Calculated properties

## Y3PbC (No. 221)
LDA results
lowest zone-center optical phonon frequency (negative if imaginary): 91.77 cm⁻¹

## GaAl2AsSb2 (No. 119)
AM05 results
calculated band-gap energy: 0.50 eV

## CsMgPt5P2 (No. 123)
r²SCAN+rVV10 results
total magnetic moment per atom: 0.00 Bohr magnetons per atom

## BaCa2(CO3)2F2 (Cmcm)
r²SCAN (on a learned potential's structures, which DFT didn't relax again where its forces were small, with any size correction from that potential's own relaxations) results
activation energy for calcium vacancy hopping: 1.82 eV

## SnO (dopant: Na, doping density: 10^17.5/cm³, growth: 400 °C at anion share 1)
VASP (PBEsol with hybrid band edges) results
remark: in holes, at the solubility limit
common logarithm of the doping limit per cubic centimetre: 18.15

## ordered Ga0.5Al0.5Sb (No. 115), -1.2% biaxial strain in the (001) plane
r²SCAN results
εzz (z normal to the (001) plane): 1.080 %

## ordered In0.5Ga0.5Sb (No. 156), at 1 GPa
GGA-PBE results
cell volume per atom: 32.5 Å³/atom

## CaLaNi2C4 (No. 38)
r²SCAN results
calculated band-gap energy: 0.00 eV

## zinc-blende CuCl
GW (G0W0@PBE) results
calculated band-gap energy: 1.53 eV
lab value: band gap 3.4 eV

## ordered Ga0.5Al0.5Br2 (No. 121)
r²SCAN+D4 results
calculated band-gap energy: 3.90 eV

## K2NiSb2 (Cmcm)
r²SCAN+rVV10 results
density: 4.16 g/cm^3
signed distance to the hull of all other phases (positive above): 34 meV per atom
cohesive energy (E_coh): 2.89 eV atom⁻¹

## Mn2CoH5Se (I4mm)
r²SCAN+rVV10 results
largest altermagnetic band splitting: 0.40 eV
mean altermagnetic band splitting: 0.090 eV
energy by which the lowest altermagnetic ordering is favored over its best non-AM competitor: 0.5 meV per magnetic atom

## ordered ZnS0.5Se0.5 (No. 156), (11-20) surface plane, 5.8 Å film
LDA results
average distance from each atom to its closest neighbor: 2.284 Å
geometric slab thickness excluding atomic radii: 4.306 Å
minimum interatomic distance: 2.212 Å

## chalcopyrite LiGaTe2 (I-42d), at 1 GPa
optB88-vdW results
remark: doubtful
electron effective mass: 0.20 m_0

## InAl2PAs2 (No. 156), -0.75% uniaxial strain along [1-100]
GGA-PBEsol results
lowest zone-center optical phonon frequency (negative if imaginary): 46.61 cm⁻¹
average κL at 300 K: 17.00 W/m-K
basal-plane (⊥ c) lattice thermal conductivity at T = 300 K: 20.25 W/m-K
c-axis lattice thermal conductivity at 300 K: 10.50 W/m-K
isotropic average of the lattice thermal conductivity tensor at 300 K in the absence of isotopic disorder: 17.02 W/m-K

## CuCr2Se3Br (Ima2)
r²SCAN results
density: 5.52 g/cm^3
signed distance to the hull of all other phases (positive above): 11 meV per atom
cohesive energy (E_coh): 3.58 eV atom⁻¹

## Au3In3Sb2 (No. 25)
PET-OMAD-S (machine-learned potential) results
formation energy per atom: -0.04 eV atom⁻¹

## VTiGeSi3 (No. 5)
GGA-PBE results
density: 5.077 g/cm^3
average distance from each atom to its closest neighbor: 2.528 Å
a: 4.758 Å
lattice parameter b: 8.240 Å
c-axis lattice parameter: 4.884 Å
conventional unit cell angle β: 119.1 °

## ordered Cs0.5Na0.5SbSe2 (No. 13)
r²SCAN+rVV10 results
formation energy per atom: -0.77 eV atom⁻¹

## PmRu2CP (Cmcm)
PBEsol, quasi-harmonic to first order results
average linear thermal expansion coefficient from 300 to 1000 K calculated with PBEsol: 7.3 10⁻⁶/K
orientationally averaged linear TEC α at T = 300 K (GGA-PBEsol): 6.6 10⁻⁶/K
thermodynamic Gruneisen parameter γth from PBEsol at T = 300 K: 1.68

## B2 RuAl (No. 221), +1.5% shear strain between [110] and [001]
GGA-PBEsol results
remark: without LO-TO splitting
highest Γ-point phonon frequency: 332 cm⁻¹

## nickeline (NiAs) (P63/mmc)
GGA-PBE results
remark: doubtful: it includes the strain energy of another functional's geometry
formation energy per atom: -0.26 eV atom⁻¹
lab value: formation enthalpy -72 kJ/mol (hexagonal, 298 K)

## Ag3TaTe4 (No. 215)
HSE results
calculated Eg (direct): 2.28 eV

## cubic Li3Bi
optB88-vdW results
calculated direct band gap: 1.136 eV